DFT results

Hf2ZrZn3Al6 (space group C2/m)
functional: HSE03+SOC
calculated band gap: 0.00 eV

zinc aluminum selenide (space group R-3m), biaxial ε∥ = +1%, (0001) plane
functional: DD-r2SCANH
calculated band gap: 2.37 eV
observed: unstrained ZnAl2Se4 (I-4): band gap 3.52 eV (13 K, optical energy gap)

Li2BaSi (space group Pmmn)
functional: DFT-HSE06
calculated band gap: 0.00 eV

SrCuUS4 (space group P2_1/m)
functional: DFT-HSE06
calculated band gap: 0.63 eV

La3Mg4Rh4 (space group Immm)
functional: DFT-r2SCAN
calculated band gap: 0.00 eV

K3Sm2AcSe6 (space group C2/m)
functional: DFT-HSE06
remark: 4f levels left out
calculated band gap: 2.87 eV

Ta3TiMo2Pt2 (space group I4mm)
functional: OFR2
calculated band gap: 0.00 eV

ScMnFeC2 (space group I-4m2)
functional: DFT-HSE06
calculated band gap: 0.00 eV

LaInTe2 (space group R3m)
functional: DFT-HSE06
calculated band gap: 0.78 eV

KPdPaS3 (space group Cmcm)
functional: DFT-HSE06
calculated band gap: 1.59 eV

orthorhombic neodymium ferrite
functional: r2SCAN0
remark: 4f levels left out
calculated band gap: 5.11 eV
observed: optical gap 2.06 eV (orthorhombic)

GeC (space group P42/mnm)
functional: DSH
calculated band gap: 3.23 eV

CrMn2Pt (space group P4/mmm)
functional: WC
calculated band gap: 0.00 eV

AuAlS2 (space group P6_3/mmc)
functional: DFT (LDA)
calculated band gap: 1.51 eV

NaCa2TaO5 (space group Immm)
functional: DFT-PBEsol
calculated band gap: 3.18 eV

InGaSe3 (space group Cmc2_1)
functional: DFT-HSE06
calculated band gap: 1.77 eV